formula, space group, system, method, remark, result, measured
SrMg4Al, Pmma, -, r2SCAN, -, "unscreened Drude plasma frequency ħω_p 3.60 eV; minimum principal-axis bare plasma energy ħω_p,min 2.77 eV; lowest plasmon frequency 10.48 eV; LSPR quality factor −ε′/ε″ (λ = 633 nm) 0.71; total solar absorptance of an opaque surface 29 %; luminous transmittance T_lum for a 10 nm thin film 17 %", -
Sr8TiRuO12, R-3, -, PBEsol, -, largest single-site spin moment (m_max) 1.363 μ_B, -
Ge2B2O7, C2, -, r2SCAN, -, bulk modulus B0 41 GPa, -
TiCoGe, P-62m, -, r2SCAN + SOC, -, orbital contribution to the Co magnetic moment with spins oriented along the c axis 0.043 μ_B; orbital moment per Co atom (M ∥ a) 0.050 μ_B, -
ordered Hg0.75Cd0.25S, I-42m, negative charge carriers (e⁻), r2SCAN + SOC, "The undoped crystal's own electrons and holes change the coefficient by 10 μV/K or more up to 10¹⁸ per cm³ at 600 K and up to 10¹⁹ at 900 K, and the second set's often at heavier doping and lower temperature too. Those values hang on the gap, and on giving electrons and holes the same relaxation time. r2SCAN usually makes a gap too narrow. HSE06 gives these bands a gap of 0.82 eV", Seebeck coefficient α for a doping density of 1e+18/cm³ at 900 K -98 μV K⁻¹; Seebeck coefficient α for a doping density of 1e+19/cm³ at 900 K -115 μV K⁻¹, -
LuCrO3, Pnma, -, r2SCAN+U, -, elastic tensor component C11 391 GPa; elastic tensor component C12 144 GPa; elastic tensor component C13 169 GPa; elastic tensor component C22 338 GPa; elastic tensor component C23 124 GPa; elastic tensor component C33 335 GPa, -
ordered HfSe1.5S0.5, Pmn21, -, r2SCAN+rVV10, -, r.m.s. amplitude of vibration of sulfur parallel to the a axis at 298 K 0.083 angstrom; root-mean-square displacement of sulfur atoms along b at 298 K 0.089 angstrom; 298 K rms displacement ⟨u_c²⟩^(1/2) of sulfur atoms 0.096 angstrom, -
AuSb2H4F16, P-1, -, r2SCAN+rVV10 shifted to the HSE06 gap, -, static refractive index n(0) 1.48; optical dielectric constant 2.20; index of refraction at 589 nm 1.49; long-wavelength Δn 0.062; optical birefringence at 589 nm 0.067; V-number 64, -
ordered La2Mg0.5Zn2.5, P4/mmm, -, r2SCAN, -, 5d-projected electron count per La site in the occupied bands 2.7; normalized first moment of the occupied La 5d projected density of states about EF -1.57 eV; 4f-projected electron count per La site in the occupied bands 0.2; normalized first moment of the occupied La 4f projected density of states about EF -0.97 eV; 3d-projected electron count per Zn site in the occupied bands 10; normalized first moment of the occupied Zn 3d projected density of states about EF -7.20 eV, -
AlSi2C2N, R3m, -, evGW0 from r2SCAN, -, evGW0 direct band gap 5.24 eV, -
Na2CeNpN4, P2/m, -, r2SCAN, -, "electron effective mass mn* (density of states) 3.8 m_0; CB effective density of states at 300 K 1.9e+20 per cm³; gap to the next-higher conduction band in the same spin channel 0.02 eV; hole effective mass 3.2 m_0; m*_DOS,h 3.7 m_0; NV (300 K) 1.8e+20 per cm³", -
MnFe4Co2Pt, I4/mmm, fixed MnFe4Co2Ni cell, r2SCAN, -, electronic DOS in a window of about ±0.2 eV centered on the Fermi energy 0.423 states/eV per atom; spin polarization around the Fermi energy -27.19 %; largest single-site spin moment (m_max) 2.986 μ_B; μ_orb of the most magnetic element 0.051 μ_B, -
CoNi3Si8, Pm-3m, dilute B_{Si} defect, r2SCAN, -, enthalpy of dissolution per solute atom at saturation 1.33 eV; volume change ΔV -6.9 Å³ per solute atom, -
CuInAl3GaO8, R3m, -1.5% biaxial strain in the (0001) plane, PBEsol, -, lowest Γ-point phonon frequency excluding acoustic modes (imaginary reported as negative) 88.16 1/cm, -
Rb6Si2O7, P21/c, at 300 K, r2SCAN, -, median phonon group velocity (heat-carrying modes) 2.0 km s⁻¹; median lifetime of heat-carrying phonons 4.4 ps, -
ordered In0.5Al0.5Se, P-1, -, r2SCAN+rVV10 shifted to the HSE06 gap, -, theoretical blueshift of the absorption onset from the bandgap 0.52 eV; lowest photon energy with direct absorption coefficient α_dir ≥ 10 μm⁻¹ 2.21 eV; coefficient of direct absorption for 589 nm light 9.5 per μm; ideal PCE at 0.5 μm absorber thickness (direct transitions only) 17.9 %, -
Zr2Cu5Zn12, R-3m, -, r2SCAN, -, volume 14.1 Å³ per atom, -
SbTeBr, P3m1, -, G₀W₀@r2SCAN (with r2SCAN's spin-orbit coupling added), -, theoretical minimum direct band gap (G0W0+SOC) 1.22 eV; theoretical minimum direct gap minus fundamental gap from G0W0 with spin-orbit coupling 0.02 eV, -
NASICON-type MgTi4(PO4)6, -, -, r2SCAN shifted to the HSE06 gap, -, lowest photon energy with direct absorption coefficient α_dir ≥ 1 μm⁻¹ 4.58 eV; theoretical blueshift of the absorption onset from the bandgap 0.23 eV; lowest photon energy with direct absorption coefficient α_dir ≥ 10 μm⁻¹ 4.79 eV; coefficient of direct absorption for 589 nm light 0.00 per μm; ideal PCE at 0.5 μm absorber thickness (direct transitions only) 0.0 %, -
amorphous tungsten-aluminum (78 at.% W and 22 at.% Al), -, -, r2SCAN, a learned potential made the glass; some cells are partly ordered, phonon heat capacity Cv(100 K) in the harmonic approximation 0.106 J/g·K; phonon heat capacity Cv(150 K) in the harmonic approximation 0.131 J/g·K; phonon heat capacity Cv(200 K) in the harmonic approximation 0.144 J/g·K; phonon heat capacity Cv(250 K) in the harmonic approximation 0.151 J/g·K; phonon heat capacity Cv(300 K) in the harmonic approximation 0.156 J/g·K; phonon heat capacity Cv(400 K) in the harmonic approximation 0.160 J/g·K, -
anti-rutile Ti2N, -, -, AM05, -, volume 12.0 Å³ per atom, volume = 12.37 Å³/atom (diffraction)
Ba2Au5Ge, Imm2, -, r2SCAN, -, "CIE L* 74; CIE a* -2; CIELAB b* 1; CIE 1976 a,b chroma 2", -
Mn2Sb2O7, P3121, -, r2SCAN+U shifted to the HSE06 gap, -, theoretical blueshift of the absorption onset from the bandgap 1.77 eV; lowest photon energy with direct absorption coefficient α_dir ≥ 10 μm⁻¹ 4.99 eV; coefficient of direct absorption for 589 nm light 0.00 per μm; ideal PCE at 0.5 μm absorber thickness (direct transitions only) 2.4 %, -
hexagonal ZnO(10-10)/cubic LiCl(100), -, -, r2SCAN+rVV10, -, work per unit area to separate the interface into two free surfaces 0.625 J/m²; minimum atom–atom distance between film and substrate 1.90 angstrom; interfacial dipole energy 0.0733 eV, -
LiFe(PO4)(OH), P-1, at 600 K, r2SCAN+U, -, "a-axis lattice thermal conductivity 3.0 W m⁻¹ K⁻¹; κL,b 3.3 W m⁻¹ K⁻¹; lattice part of the thermal conductivity along c 2.8 W m⁻¹ K⁻¹", -
Ga4GeSb2Te, I-42m, Cr_{Ga} defect, r2SCAN+rVV10 with HSE06 band edges, -, E(0/-) - E_VBM 0.45 eV; E_CBM - E(0/-) 0.47 eV, -
Li3AlGa2O6, Cm, -, HSE06, -, volume 10.6 Å³ per atom, -
SnV6O12, P-1, -, r2SCAN+U, -, volume 11.7 Å³ per atom, -
Sr3Ni4Ir2, C2/m, -, r2SCAN, -, average Bader volume per Sr atom 19.1 Å3; average Bader volume per Ni atom 17.0 Å3; average Bader volume per Ir atom 27.5 Å3, -
Cs2CaPuCl6, Fm-3m, -, r2SCAN+U, -, electric field gradient Vzz at Cs -0.023 ×10²¹ V/m²; EFG asymmetry (Cs) 0.00; magnitude of CQ(Cs) 0.0019 MHz; highest-frequency Cs NQR line 0.0004 MHz; electric field gradient Vzz at Ca -0.067 ×10²¹ V/m²; EFG asymmetry (Ca) 0.00, -
VI2, P-3m1, -, r2SCAN+U+rVV10, -, "electron affinity EEA of the free-standing monolayer 2.93 eV; out-of-plane distance between a layer's outermost nuclei 3.29 angstrom; relaxation strain of the exfoliated layer 0.0 %; interlayer d-spacing of the bulk 6.76 angstrom; d_min (interlayer, atom to atom) 4.21 angstrom", -
amorphous Al3O3N, -, Eu on Al's site, HSE06, this method missed its lab check in oxides; a learned potential made the glass; often inside a band, "standard deviation of the vertical 0 → +1 trap level above the valence band edge, taken over sites 0.22 eV", -